Simulation summary

Formula  Space group  System  measured  Theory  Remark  Result
MgSn2Sb2  Cmc21  -  -  r2SCAN+rVV10  -  calculated band gap with SOC 0.00 eV
Au₂HfRh  Cmcm  -  -  r2SCAN  -  calculated band gap with SOC 0.00 eV
GaAs₀.₇₅P₀.₂₅  P6₃mc  random mixed crystal  GaP0.25As0.75 (alloy, F-43m): band gap 1.72 eV (film, photoluminescence)  HSE06  -  calculated band gap with SOC 1.51 eV
MoSe0.5Te1.5  P63/mmc  random alloy  -  HSE06  -  calculated band gap with SOC 1.26 eV; calculated smallest direct gap 1.49 eV; calculated band gap bowing parameter -0.07 eV
PaHSeI  R3m  -  -  r2SCAN+rVV10  -  calculated band gap with SOC 0.00 eV
AuCaSi  Imm2  -  -  r2SCAN  -  calculated band gap with SOC 0.00 eV
AgInTe0.75S1.25  I-42d  random alloy  -  HSE06  -  calculated band gap with SOC 1.06 eV; calculated band gap bowing parameter 0.68 eV
ZrO1.938Te0.062  P21/c  random alloy  -  HSE06  The cell didn't keep the structure that is given, since its atoms moved up to 0.9 Å from their sites, so its values are those of a distorted form  calculated band gap with SOC 3.26 eV
Li4CePu3S8  R-3m  -  -  r2SCAN  -  calculated band gap with SOC 0.39 eV
MgNi₉Sb₂  P4/mmm  -  -  r2SCAN  -  calculated band gap with SOC 0.00 eV
NbTaZn  Cmmm  -  -  r2SCAN  -  calculated band gap with SOC 0.00 eV
Pt₄Rh₉Ti₁₁  Cmmm  -  -  r2SCAN  -  calculated band gap with SOC 0.00 eV